r²SCAN+rVV10 run on a-C33Si67 (mass density 2.352 g cm⁻³) (remark: a learned potential made the glass; this method failed its lab check; its conductivities tend to be low) finished: Allen-Feldman thermal conductivity (600 K) = 0.858 W/(m K)
optPBE-vdW run on Au2ZnSiTe4 (space group I-4, #82) (remark: without LO-TO splitting) finished: highest zone-center phonon frequency = 303 cm⁻¹
DFT-r2SCAN run on tetragonal zirconium oxysulfide (space group P4/nmm, #129) finished: bulk modulus = 179 GPa
DFT-r2SCAN run on CuNi3O6 (space group Cmmm), (120) surface (remark: perhaps lowered by a distortion) finished: surface energy = 1.54 J/m²
DFT-r2SCAN run on Ba6In2P (barium indium phosphide) (space group P2_1/c, #14) finished: net magnetic moment = 0.00 μB per atom
r²SCAN+rVV10 run on TlH2I (space group Pmmn) finished: mean electron effective mass = 0.43 electron masses
r²SCAN+rVV10 run on YTaCo4B4 (space group P4/mmm), neutral B vacancy (5-fold site), 40-atom cell finished: density of states within about 0.4 eV of the Fermi level = 0.542 states/eV per atom
DFT-r2SCAN run on Mn3Ge (manganese germanide) (space group P6_3/mmc, #194), (0001) slab, 6.2 Å film finished: theoretical band gap = 0.00 eV [measured: bulk Mn3Ge (phase not stated): band gap = 0 eV (a metal, no gap)]
r²SCAN+rVV10 shifted to the HSE06 gap run on Na2AgAsS4 (space group I-4) finished: refractive index at 589 nm (across c) = 2.50, refractive index at 589 nm (along c) = 2.31
r²SCAN+U run on iron(III) antimonate (space group I4_1md, #109) finished: net magnetic moment = 0.00 μB per atom
rev-vdW-DF2 run on NbPd2 intermetallic (space group Immm, #71) finished: lowest optical phonon at the zone centre (negative if imaginary) = 132.9 cm⁻¹
DFT-HSE06 run on C2H18N8O8P2 (space group P-1, #2) finished: theoretical band gap = 6.73 eV
DFT-r2SCAN run on CuAu-ordered GaAs0.5P0.5 finished: band gap at 300 K in r2SCAN = 1.45 eV [measured: GaAs0.5P0.5 (alloy, F-43m): band gap = 2.0 eV (300 K)]
DFT-HSE06 run on Na2MgZnAs2 (space group P-4m2) finished: lattice constant a = 4.526 Å, lattice constant c = 6.400 Å, density = 3.616 g/cm³, mean distance to the nearest neighbour = 2.765 Å, mean distance from As to its 8 nearest neighbours = 2.772 Å
r²SCAN+rVV10 run on platinum(100) on top of palladium disulfide (001) (remark: this method failed a lab check: work of separation) finished: work of separation = 1.93 J/m²
DFT-r2SCAN run on Nb2RuPtSn2 intermetallic (space group I-42d, #122), (101) slab, terminated by a half layer of NbSn over Pt, NbSn and Ru finished: work function = 4.26 eV
r²SCAN+rVV10 run on C4H6CuO5 (space group Pmn2_1, #31) finished: shear modulus = 12.4 GPa, Young's modulus = 31.4 GPa, Poisson ratio = 0.27, density = 2.35 g/cm³, hydrostatic bulk modulus = 18.8 GPa, universal anisotropy index = 1.5
r²SCAN+D3(BJ) run on Hf3Se4Te2 (space group P-3m1, #164) finished: lowest optical phonon at the zone centre (negative if imaginary) = 17.16 cm⁻¹
r²SCAN+rVV10 run on YFe intermetallic (space group R-3m, #166) finished: resistivity times mean free path along worst axis = 35.2 ×10⁻¹⁶ Ω m², spin polarisation of current = 22 %
DFT (LDA) run on WTlCl6 (space group F-43m) finished: density of states within about 0.2 eV of the Fermi level = 0.784 states/eV per atom
DFT-r2SCAN run on MgHf4Co5 (space group P4/mmm) finished: bulk modulus = 130 GPa
DFT-HSE06 run on W2Se3S (space group P-6m2) finished: theoretical band gap = 0.92 eV
DFT-r2SCAN run on FrPtH (francium platinum hydride) (space group Cmcm, #63) finished: lowest optical phonon at the zone centre (negative if imaginary) = 22.11 cm⁻¹
HSEsol run on YCuGa5 intermetallic (space group P4/mmm, #123) finished: lowest optical phonon at the zone centre (negative if imaginary) = 71.36 cm⁻¹